Computed values

K2PbPdF6 (space group Fm-3m) by r²SCAN -> formation energy from the elements -2.34 eV atom⁻¹
orthorhombic potassium peroxide (space group No. 71) by r²SCAN, averaged at 300 K -> mean hole effective mass mh* 5.41 m0
PbSnO2S (space group I4mm) by SevenNet-0 (machine-learned potential) -> wavenumber of the lowest-lying optical phonon at the Brillouin zone centre (negative if imaginary) -138.2 cm⁻¹
Li2CN2 (space group I4/mmm) by PET-MAD-S 1.6 (machine-learned potential) -> formation energy from the elements -0.82 eV atom⁻¹
orthorhombic YBiF6 (space group No. 38) by r²SCAN -> formation energy from the elements -3.52 eV atom⁻¹
CsTlSn2Se6 (space group P1) by HSEsol -> formation energy from the elements -0.56 eV atom⁻¹
NaBi, (110) surface slab, roughly 7 Å in thickness, a {100} face of the cubic parent, outermost sodium substituted with lead by WC (remark: doubtful) -> density of states within about 0.2 eV of the Fermi energy 0.559 states/eV per atom
cubic silver indium telluride (space group No. 227) by r²SCAN -> crystallographic density Dx 7.29 g/cm^3, ΔE vs. competing phases 113 meV/atom, cohesive energy per atom 2.71 eV atom⁻¹, total density of states (TDOS) at EF 0.55 per eV per atom [experimental value: AgInTe2 (I-42d): cohesive energy = 2.68 eV per atom (heat of atomization); AgInTe2 (chalcopyrite, I-42d): density = 6.12 g/cm³ (X-ray)]
cubic strontium fluoride, (110) in-plane biaxial strain of +1.5% by GGA-PBEsol -> atomic volume 16.3 Å³/atom [experimental value: unstrained SrF2 (Fm-3m): volume = 16.26 Å³/atom (diffraction)]
WNb (space group Pm-3m), on the lattice of WMo by GGA-PBEsol (remark: without LO-TO splitting) -> highest Γ-point phonon frequency 262 cm⁻¹
TlF (space group Pbcm) by HSE -> atomic volume 25.3 Å³/atom [experimental value: volume = 21.68 Å³/atom (diffraction)]
SrGaSnH (space group P3m1) by LAK -> calculated minimum direct band gap 0.833 eV